[r²SCAN] monoclinic PdPt3Au (C2/m): energy above the convex hull = 79 meV atom⁻¹, atomization energy per atom = 4.88 eV/atom, density of states at the Fermi level = 1.05 per eV per atom, Sommerfeld constant without mass enhancement = 12.45 mJ/(mol K²), density = 18.7 g/cc, ΔEf with SOC = 0.034 eV/atom
[r²SCAN] La3ZnGa (Fmmm): energy above the convex hull = 50 meV atom⁻¹, atomization energy per atom = 3.60 eV/atom, density of states at the Fermi level = 0.89 per eV per atom, Sommerfeld constant without mass enhancement = 10.45 mJ/(mol K²), density = 6.44 g/cc
[r²SCAN] Sr2FeMoO6 (I4/m): energy above the convex hull = 0.0 meV atom⁻¹, atomization energy per atom = 5.69 eV/atom, density of states at the Fermi level = 0.17 per eV per atom, Sommerfeld constant without mass enhancement = 4.0 mJ/(mol K²), density = 5.73 g/cc [experiment: density 5714 kg/m³, or 5.714 g/cm³ (tetragonal double perovskite); Sr2FeMoO6 (I4/mmm): Sommerfeld coefficient 11.5 mJ/(mol K²) (roughly, from 0.45 to 3 K, from the heat capacity, on a polycrystal)]
[r²SCAN] trigonal Rh2Pd (P-3m1): energy above the convex hull = 61 meV atom⁻¹, atomization energy per atom = 4.93 eV/atom, density of states at the Fermi level = 1.63 per eV per atom, Sommerfeld constant without mass enhancement = 11.52 mJ/(mol K²), density = 12.25 g/cc
[r2SCAN+rVV10] monoclinic RbNiPaTe4 (P21/m): energy above the convex hull = 59 meV atom⁻¹, atomization energy per atom = 4.04 eV/atom, density of states at the Fermi level = 0.51 per eV per atom, Sommerfeld constant without mass enhancement = 8.47 mJ/(mol K²), density = 6.79 g/cc, ΔEf with SOC = -0.819 eV/atom
[r²SCAN] Pd7SbTe2 (I4/mmm): energy above the convex hull = 75 meV atom⁻¹, atomization energy per atom = 3.88 eV/atom, density of states at the Fermi level = 0.50 per eV per atom, Sommerfeld constant without mass enhancement = 11.8 mJ/(mol K²), density = 10.05 g/cc, ΔEf with SOC = -0.290 eV/atom
[r²SCAN] monoclinic Ba2AgGe (P21/m): energy above the convex hull = 78 meV atom⁻¹, atomization energy per atom = 3.16 eV/atom, density of states at the Fermi level = 0.69 per eV per atom, Sommerfeld constant without mass enhancement = 6.48 mJ/(mol K²), density = 5.38 g/cc
[r²SCAN] Rh4AgZnGa2 (P4/mmm): energy above the convex hull = 112 meV atom⁻¹, atomization energy per atom = 4.40 eV/atom, density of states at the Fermi level = 0.51 per eV per atom, Sommerfeld constant without mass enhancement = 9.68 mJ/(mol K²), density = 10.78 g/cc
[r2SCAN+rVV10] orthorhombic Y5CoBi2 (Pnma): energy above the convex hull = 0.0 meV atom⁻¹, atomization energy per atom = 4.62 eV/atom, density of states at the Fermi level = 0.50 per eV per atom, Sommerfeld constant without mass enhancement = 9.44 mJ/(mol K²), density = 7.00 g/cc, ΔEf with SOC = -0.627 eV/atom
[r²SCAN] B2 PrCd: energy above the convex hull = 0.0 meV atom⁻¹, density of states at the Fermi level = 0.88 per eV per atom, Sommerfeld constant without mass enhancement = 4.16 mJ/(mol K²), density = 7.25 g/cc, net magnetisation without the 4f contribution = 0.51 μB per formula unit
[r²SCAN] orthorhombic ScHfGa4 (Immm): energy above the convex hull = 66 meV atom⁻¹, atomization energy per atom = 4.12 eV/atom, density of states at the Fermi level = 0.27 per eV per atom, Sommerfeld constant without mass enhancement = 3.84 mJ/(mol K²), density = 8.10 g/cc, ΔEf with SOC = -0.496 eV/atom
[r2SCAN+U+rVV10] rhombohedral Tl2Cu3(AsF6)F6 (R-3m): energy above the convex hull = 84 meV atom⁻¹, density of states at the Fermi level = 0.37 per eV per atom, Sommerfeld constant without mass enhancement = 15.8 mJ/(mol K²), density = 5.37 g/cc, ΔEf with SOC = -1.947 eV/atom
[r²SCAN] CaAg4Al (Cmmm): energy above the convex hull = 0.0 meV atom⁻¹, atomization energy per atom = 3.08 eV/atom, density of states at the Fermi level = 0.42 per eV per atom, Sommerfeld constant without mass enhancement = 5.88 mJ/(mol K²), density = 6.88 g/cc
[r²SCAN] trigonal Ba3InTi2O9 (P-3m1): energy above the convex hull = 28 meV atom⁻¹, atomization energy per atom = 5.86 eV/atom, density of states at the Fermi level = 0.36 per eV per atom, Sommerfeld constant without mass enhancement = 12.8 mJ/(mol K²), density = 6.23 g/cc
[r2SCAN+rVV10] Sr2AgAu4Sb3 (P-4m2): energy above the convex hull = 74 meV atom⁻¹, atomization energy per atom = 3.62 eV/atom, density of states at the Fermi level = 0.32 per eV per atom, Sommerfeld constant without mass enhancement = 7.6 mJ/(mol K²), density = 9.79 g/cc, ΔEf with SOC = -0.554 eV/atom
[r2SCAN+rVV10] monoclinic KBr2Cl6 (C2/c): energy above the convex hull = 81 meV atom⁻¹, atomization energy per atom = 1.88 eV/atom, density of states at the Fermi level = 0.45 per eV per atom, Sommerfeld constant without mass enhancement = 9.63 mJ/(mol K²), density = 2.65 g/cc
[r²SCAN] ScMgRh2 (P4/mmm): energy above the convex hull = 1 meV atom⁻¹, atomization energy per atom = 4.99 eV/atom, density of states at the Fermi level = 0.36 per eV per atom, Sommerfeld constant without mass enhancement = 3.40 mJ/(mol K²), density = 7.32 g/cc
[r²SCAN] hexagonal Ni (P63/mmc): energy above the convex hull = 17 meV atom⁻¹, atomization energy per atom = 4.64 eV/atom, density of states at the Fermi level = 1.30 per eV per atom, Sommerfeld constant without mass enhancement = 3.07 mJ/(mol K²), density = 9.24 g/cc [experiment: Ni (Fm-3m): cohesive energy 4.46 eV per atom, Sommerfeld coefficient 7.02 mJ/(mol K²) (low-temperature specific heat); Ni (fcc, Fm-3m): density 8.8 g/cm³ (298 K)]
[r²SCAN] tetragonal CaRhSi (P4/nmm): energy above the convex hull = 12 meV atom⁻¹, atomization energy per atom = 4.96 eV/atom, density of states at the Fermi level = 0.45 per eV per atom, Sommerfeld constant without mass enhancement = 3.21 mJ/(mol K²), density = 4.85 g/cc
[r²SCAN] hexagonal HfCuGa (P63/mmc): energy above the convex hull = 44 meV atom⁻¹, atomization energy per atom = 4.79 eV/atom, density of states at the Fermi level = 0.62 per eV per atom, Sommerfeld constant without mass enhancement = 4.38 mJ/(mol K²), density = 10.8 g/cc, ΔEf with SOC = -0.422 eV/atom
[r²SCAN] orthorhombic Ca6PtZn5 (Cmmm): energy above the convex hull = 74 meV atom⁻¹, atomization energy per atom = 2.47 eV/atom, density of states at the Fermi level = 0.63 per eV per atom, Sommerfeld constant without mass enhancement = 17.8 mJ/(mol K²), density = 4.47 g/cc, ΔEf with SOC = -0.336 eV/atom
[r²SCAN] orthorhombic HfZr3 (Pmm2): energy above the convex hull = 35 meV atom⁻¹, atomization energy per atom = 5.85 eV/atom, density of states at the Fermi level = 0.71 per eV per atom, Sommerfeld constant without mass enhancement = 6.68 mJ/(mol K²), density = 8.09 g/cc, ΔEf with SOC = 0.011 eV/atom
[r²SCAN] orthorhombic Sc2ZrFe4Ge4 (Immm): energy above the convex hull = 42 meV atom⁻¹, atomization energy per atom = 4.84 eV/atom, density of states at the Fermi level = 0.48 per eV per atom, Sommerfeld constant without mass enhancement = 12.3 mJ/(mol K²), density = 6.66 g/cc
[r2SCAN+U] tetragonal BaAmVO4 (I4mm): energy above the convex hull = 55 meV atom⁻¹, density of states at the Fermi level = 0.63 per eV per atom, Sommerfeld constant without mass enhancement = 10.50 mJ/(mol K²), density = 8.46 g/cc, ΔEf with SOC = -2.936 eV/atom
[r²SCAN] tetragonal Pt7SnP2 (I4/mmm): energy above the convex hull = 67 meV atom⁻¹, atomization energy per atom = 5.36 eV/atom, density of states at the Fermi level = 0.22 per eV per atom, Sommerfeld constant without mass enhancement = 5.3 mJ/(mol K²), density = 16.25 g/cc, ΔEf with SOC = -0.340 eV/atom
[r²SCAN] Ba2PdInO6 (Fm-3m): energy above the convex hull = 73 meV atom⁻¹, atomization energy per atom = 4.59 eV/atom, density of states at the Fermi level = 0.60 per eV per atom, Sommerfeld constant without mass enhancement = 14.2 mJ/(mol K²), density = 7.06 g/cc
[r²SCAN] hexagonal Y3Mg3CuSi2 (P-62m): energy above the convex hull = 0.0 meV atom⁻¹, atomization energy per atom = 3.98 eV/atom, density of states at the Fermi level = 0.21 per eV per atom, Sommerfeld constant without mass enhancement = 4.50 mJ/(mol K²), density = 3.99 g/cc
[r²SCAN] orthorhombic Ru3Rh (Pmm2): energy above the convex hull = 16 meV atom⁻¹, atomization energy per atom = 6.07 eV/atom, density of states at the Fermi level = 0.86 per eV per atom, Sommerfeld constant without mass enhancement = 8.16 mJ/(mol K²), density = 12.46 g/cc
[r²SCAN] rhombohedral Ni3Bi2Se2 (R-3m): energy above the convex hull = 80 meV atom⁻¹, atomization energy per atom = 3.52 eV/atom, density of states at the Fermi level = 0.44 per eV per atom, Sommerfeld constant without mass enhancement = 7.21 mJ/(mol K²), density = 9.39 g/cc, ΔEf with SOC = -0.122 eV/atom [experiment: Ni3Bi2Se2 (Bi2Ni3S2 type (parkerite), C2/m): density 9.21 g/cm³ (single crystal, X-ray density, X-ray diffraction)]
[r²SCAN] trigonal CaMgPd2Si2 (P-3m1): energy above the convex hull = 44 meV atom⁻¹, atomization energy per atom = 4.24 eV/atom, density of states at the Fermi level = 0.41 per eV per atom, Sommerfeld constant without mass enhancement = 5.76 mJ/(mol K²), density = 5.07 g/cc
[r²SCAN] tetragonal WNi14Zn (P4/mmm): energy above the convex hull = 41 meV atom⁻¹, atomization energy per atom = 4.68 eV/atom, density of states at the Fermi level = 0.92 per eV per atom, Sommerfeld constant without mass enhancement = 34.7 mJ/(mol K²), density = 10.18 g/cc, ΔEf with SOC = -0.021 eV/atom
[r²SCAN] monoclinic Zr3CN2 (C2/c): energy above the convex hull = 0.0 meV atom⁻¹, atomization energy per atom = 7.39 eV/atom, density of states at the Fermi level = 0.27 per eV per atom, Sommerfeld constant without mass enhancement = 3.84 mJ/(mol K²), density = 7.00 g/cc